DFT results

Calculations on Ba<sub>2</sub>ZnSi<sub>2</sub>O<sub>7</sub> (space group C2/c, no. 15) with HSE06+D3 yield an enthalpy of formation of -3.0 eV/atom.

Calculations on the (001) face of InAlPSb (space group P2<sub>1</sub>/m, no. 11) (t<sub>film</sub> = 9.7 Å) with r2SCAN+SOC yield a surface energy of 0.3 J/m².

Calculations on TaNb2W2Si10 (space group Fmmm) with PET-OMat-S (machine-learned potential) yield a VRH shear modulus G of 131.1 GPa, a Young's modulus (Voigt–Reuss–Hill average) of 317.8 GPa, a Poisson's ratio ν<sub>H</sub> in the Hill approximation of 0.212, a longitudinal wave velocity of the polycrystalline aggregate of 6.770 km/s, an aggregate shear-wave velocity V<sub>S</sub> of 4.091 km/s and a Debye temperature derived from elastic moduli of 554.1 K.

Calculations on Ba2AuIn (space group P21/m) with r2SCAN yield a real part of the dielectric constant at a wavelength of 633 nm of -2.8 and an imaginary part of the dielectric function at 633 nm of 11.

With r2SCAN, we obtain for Hf<sub>2</sub>N<sub>2</sub>O (space group I4/mmm, no. 139) (remark: doubtful: two programs disagree under PBEsol) an average linear CTE at 300 K of 0.755 ppm/°C and a Gruneisen gamma at 300 K of 0.217.

With r2SCAN+rVV10, we obtain for B2 UBi a reflectance (λ = 450 nm) of 42 %, a reflectance (λ = 550 nm) of 53 %, a reflectance (λ = 633 nm) of 49 % and a reflectance (λ = 650 nm) of 48 %.

With PBEsol, we obtain for Sc<sub>2</sub>O<sub>3</sub> (scandium oxide) (space group Pbcn, no. 60) (remark: without LO-TO splitting) a highest Γ-point phonon frequency of 633 cm-1. Experimentally, Sc2O3 (Ia-3) has a highest zone-centre phonon of 669 cm⁻¹ (powder, Raman).

With r2SCAN+U, we obtain for MgMo<sub>2</sub>O<sub>5</sub> (magnesium molybdenum oxide) (space group Cmcm, no. 63) an ω<sub>max</sub> of 829 cm-1, a highest LO phonon frequency at Γ of 829 cm-1, a centroid of the phonon DOS of 374 cm-1, an equivalent Debye temperature for the first phonon frequency moment of 718 K, a largest gap in the phonon spectrum of 0 cm-1 and an E<sub>ZPE</sub> of 69.6 meV per atom.

With HSE06, we obtain for YScSiO5 (space group C2/c) a calculated E<sub>gap</sub> of 6.5 eV.

With r2SCAN, we obtain for Fe<sub>2</sub>Ge (iron germanide) (space group Pnma, no. 62) a magnetization M of 1.7 μB/atom.

Calculations on the Sc-Hf-Sn compound ScHfSn<sub>4</sub> (space group Amm2, no. 38) with r2SCAN yield an interband contribution to ε<sub>2</sub> at 0.5 eV of 63, an interband contribution to ε<sub>2</sub> at 0.75 eV of 49, an interband contribution to ε<sub>2</sub> at 1 eV of 46, an interband contribution to ε<sub>2</sub> at 1.25 eV of 39, an interband contribution to ε<sub>2</sub> at 1.5 eV of 31 and an interband contribution to ε<sub>2</sub> at 2 eV of 27.

With HSE06+D3, we obtain for Tl2SeS (space group Fmmm) a calculated E<sub>gap</sub> of 0.6 eV.